First-principles data

WC+SOC run on rock-salt lanthanum phosphide [Fm-3m] finished: calculated band gap = 0.0 eV
r²SCAN+rVV10 run on Co3Ge2Si [P6/mmm] finished: calculated band gap = 0.0 eV
GGA-PBE run on fcc Ir [Fm-3m], at 4 GPa finished: calculated band gap = 0.0 eV [experiment: Ir (Fm-3m) at ambient pressure: band gap = 0 eV (a metal, no gap)]
r²SCAN run on AuBi2Tm6 [P-62m] (remark: 4f levels left out) finished: calculated band gap = 0.0 eV
HSE run on CsBiTe2 [R-3m] finished: calculated band gap = 1.6 eV
GGA-PBE run on Li2Sn5 [P4/mbm], (100) slab, thickness t = 5.1 Å finished: calculated band gap = 0.0 eV
HSE run on K3InP2 [Ibam] finished: calculated band gap = 1.6 eV
r²SCAN run on rhombohedral sodium hexafluoroarsenate finished: calculated band gap = 6.5 eV